Calculated properties

In experiments on NaAlSi2O6 (C2/c), the formation enthalpy is -3027.8 kJ/mol (jadeite, 298.15 K).
Q: What does r²SCAN give for jadeite (NaAlSi2O6)?
A: The energy of formation is -3.01 eV per atom.

Q: What does r²SCAN give for Y2Pd (I4/mmm, tetragonal)?
A: The mean Bader basin volume (Pd) is 31.3 Å³.

Experiment gives InTe (Fm-3m) a volume of 29.22 Å³/atom (diffraction).
Task: estimate the SCAN result for indium(II) telluride (P63/mmc, hexagonal).
Answer: volume 30.3 Å³ per atom

Q: What does vdW-DF-C09 give for FeCo8 (I4/mmm, tetragonal)?
A: The net moment is 1.72 μB per atom.

Task: estimate the r2SCAN+rVV10 result for Zn2GeTe4 (P-3m1, trigonal).
Answer: energy of formation -0.15 eV per atom

Q: What does r²SCAN give for the (10-11) surface of silver monofluoride (P63/mmc, hexagonal) (half a plane of F termination above Ag)?
A: The surface energy is 0.46 J/m².

Q: What does r2SCAN+U shifted to the HSE06 gap give for TlMnScF6 (P312, trigonal)?
A: The onset of direct absorption at 1 per μm is 5.82 eV, the theoretical onset above band gap is 0.40 eV, the onset of direct absorption at 10 per μm is 6.98 eV, the direct absorption at 589 nm is 0.00 per μm and the efficiency of an ideal solar cell 0.5 μm thick by direct absorption is 0.0 %.

Q: What does PBEsol give for Cu7IrAl8O16 (C2/m, monoclinic) (dopant pair: middle) (remark: doubtful: the moment doesn't fit the electron count, so bands are partly filled on this k-mesh)?
A: The net spin moment of the cell is 2.798 μB and the largest spin moment on one atom is 0.608 μB.